DFT results

r2SCAN predicts that Au1 Ba6 Pd1 Rh2 (R3) has a single-crystal elastic constant C15 of -0.6 GPa.
r2SCAN gives Al5 Ta1 (P6_322) an average Ta Bader charge of -0.96 e and an average Al Bader charge of 0.19 e.
r2SCAN+rVV10 predicts that glassy Si0.74H0.26 (density 2.096 g/cm³) (remark: a learned potential made the glass; this method failed its lab check; its conductivities tend to be low) has a κ_AF at 600 K of 0.603 W/m·K.
r2SCAN+rVV10 gives Ag2 Au1 Te2 (C2/m) a spectral reflectance R(λ) at 450 nm of 41 %, a spectral reflectance R(λ) at 550 nm of 42 %, a spectral reflectance R(λ) at 633 nm of 47 % and a spectral reflectance R(λ) at 650 nm of 48 %.
r2SCAN with HSE06 band edges gives the WIr/GaN (0001) interface (remark: this method failed its lab check) an electron Schottky barrier of 1.45 eV and a hole Schottky barrier of 1.71 eV.
r2SCAN gives Ag1 Co1 Cu1 Ni1 (Pmm2) a min. optical phonon freq. at Γ (imag. as negative) of 95.25 cm⁻¹.
HSE06+SOC gives electrons in aluminum sulfide (R-3c) a Seebeck coefficient α for a doping density of 1e+18/cm³ at 600 K of -546 μV/K, a Seebeck coefficient α for a doping density of 1e+19/cm³ at 600 K of -349 μV/K, a Seebeck coefficient α for a doping density of 1e+20/cm³ at 600 K of -165 μV/K and a Seebeck coefficient α for a doping density of 1e+21/cm³ at 600 K of -73 μV/K.
r2SCAN gives Au1 Rh1 V3 (I4mm) a computed bandgap of 0.00 eV.
r2SCAN gives Ba4 O12 Sc3 U1 (Im-3m) a real part of the dielectric function at 633 nm of 4.0 and an imaginary part of the dielectric function at 633 nm of 0.46.
r2SCAN predicts that a (110)-oriented surface of Ag1 Cs2 F6 Sc1 (Fm-3m) (12.6 Å film) has a valence band maximum below the vacuum level of 6.30 eV.
r2SCAN predicts that Ca3Pd7Zn2 (R-3m) has an average Bader volume per Ca atom of 14.0 Å3, an average Bader volume per Pd atom of 21.3 Å3 and an average Bader volume per Zn atom of 13.6 Å3.
r2SCAN+rVV10 predicts that C15HF11N2O2 (Cmc21) has an absolute value of eQV_zz/h at the oxygen nucleus of 9.24 MHz, a highest ν_NQR(O) of 2.77 MHz, a V_zz(N) of -9.65 ×10²¹ V/m², a quadrupole asymmetry parameter for nitrogen of 0.20, an absolute value of eQV_zz/h at the nitrogen nucleus of 4.77 MHz and a highest ν_NQR(N) of 3.81 MHz.
r2SCAN+rVV10 predicts that glassy In2O3-Ga2O3-MgO-ZnO (26.9 mol% Ga2O3, 20.2 mol% MgO and 11.8 mol% ZnO, balance In2O3) (remark: a learned potential made the glass; this method failed its lab check; its conductivities tend to be low) has a κ_AF at 600 K of 0.910 W/m·K.
PBEsol gives aluminum (-2.4% uniaxial strain along [111]) (remark: doubtful: the cell may not be fully relaxed) a basal-plane ρ_e-ph at 300 K of 2.208 μΩ·cm, an e-ph resistivity at 300 K (I ∥ c) of 2.366 μΩ·cm, an electron-phonon coupling parameter of 0.394 and a 300 K electron mean free path of 23.92 nm. When unstrained Al (Fm-3m) is measured, the resistivity is 2.8 μΩ cm (293 K) and the electron–phonon coupling constant is 0.38 (by McMillan's formula, inverted McMillan formula from Tc and the Debye temperature). When unstrained Al (fcc, Fm-3m) is measured, the resistivity is 2.65 μΩ cm (300 K).
r2SCAN gives Ca3 Ga8 Mg3 (Immm) an unscreened intraband plasma energy of 4.19 eV, a lowest principal unscreened plasma frequency of 3.00 eV, a lowest volume plasmon energy E_p of 13.11 eV, a solar absorptivity of the opaque material of 38 %, a visible transmittance T_vis at a film thickness of 10 nm of 15 % and a spectral width of the indefinite-permittivity range of 0.00 eV.
r2SCAN gives Ge2 Li1 N3 (Cmc2_1) a P_sp of 129 μC cm⁻², an upper bound on the polarization switching barrier of 247 meV/atom, a polar double-well depth (upper bound) of 247 meV/atom, an upper bound on the ideal switching field of 50.7 MV/cm and an energy difference ΔE (non-polar reference minus polar structure) of 247 meV/atom.
r2SCAN predicts that Mn2AsP (Pmma) has an average Bader volume per Mn atom of 10.9 Å3, an average Bader volume per As atom of 21.5 Å3 and an average Bader volume per P atom of 21.1 Å3.
r2SCAN+rVV10 predicts that Cr1 Cs1 Se4 Sn1 (Pm) has a net spin moment of 0.00 Bohr magnetons per atom.
r2SCAN predicts that ilmenite-type silver antimonate (remark: elastically unstable) has a single-crystal elastic constant C15 of -1.0 GPa.
r2SCAN predicts that the (110) surface of La2Ir2Si (C2/c) has a work function Φ of 2.30 eV.
r2SCAN gives SrZnPF (P4/nmm) a r2SCAN Boltzmann-transport lattice thermal conductivity κ_l along the best-conducting direction at 300 K of 6.75 W/m·K and a lattice thermal conductivity enhancement on isotopic purification at 300 K (r2SCAN) of 1.33 %.
r2SCAN shifted to the HSE06 gap predicts that LaTiO2N (P21) has a computed absorption onset relative to the band gap of 0.49 eV, a threshold energy for direct absorption of 10 per micrometer of 3.08 eV, an α_dir(589 nm) of 0.00 per μm and an ideal solar cell efficiency η (thickness L = 0.5 μm, direct absorption) of 5.0 %.
r2SCAN gives BaZnSn (P63/mmc) a Drude plasma frequency in the a direction of 1.8 eV and a Drude plasma energy ħω_p in the c direction of 0.90 eV.
r2SCAN predicts that AlPuO3 (Pm-3m) has a m_e* (DOS) of 9.8 mₑ, an effective density of states at the conduction band edge at 300 K of 7.7e+20 cm^-3, a ΔE to next CB (same spin) of 0.02 eV, a hole effective mass m_p* of 1.1 mₑ, a density of states effective mass of holes of 1.0 mₑ and a 300 K effective density of valence-band states N_V of 2.7e+19 cm^-3.
r2SCAN+rVV10 gives alpha-thorium tetrachloride a 1D u_rms(Th) at 298 K of 0.104 Å and a 1D u_rms(Cl) at 298 K of 0.128 Å.
r2SCAN+rVV10 predicts that Br2 Ce1 S2 Tl2 (I4/mmm) has a m_e* (DOS) of 35 mₑ, an effective density of states at the conduction band edge at 300 K of 5.1e+21 cm^-3, an energy of the next conduction band above the lowest one of 0.04 eV, a hole effective mass m_p* of 0.64 mₑ, a density of states effective mass of holes of 1.7 mₑ and a 300 K effective density of valence-band states N_V of 5.4e+19 cm^-3.
SevenNet-l3i5 (machine-learned potential) gives LaV6Sn6 (P6/mmm) a formation energy per atom of -0.20 eV atom⁻¹.
PBEsol gives Au2 In1 Y3 (P4/mmm) a volume per atom of 23.4 A^3/atom.
r2SCAN gives calcium molybdate (I4_1/amd) an absolute value of eQV_zz/h at the molybdenum nucleus of 2.87 MHz, a highest ν_NQR(Mo) of 0.862 MHz, a V_zz(O) of 1.84 ×10²¹ V/m², a quadrupole asymmetry parameter for oxygen of 0.49, an absolute value of eQV_zz/h at the oxygen nucleus of 1.14 MHz and a highest ν_NQR(O) of 0.328 MHz. In experiments on CaMoO4 (I41/a), the quadrupole coupling is 2.94 MHz (for Mo, for ⁹⁵Mo).
PBEsol gives Br6 Na1 Rb2 Tl1 (R-3) (on the lattice of NaRb2TlCl6) a ⟨ε_∞⟩ of 4.085 and a long-wavelength refractive index n_∞ averaged over polarisation directions of 2.021.
r2SCAN+rVV10 gives Cd5 In2 Se8 (I-4m2) a volume per atom of 28.4 A^3/atom.
r2SCAN+rVV10 gives In2 S5 Sn2 (C2/m) an average electron effective mass of 0.42 mₑ.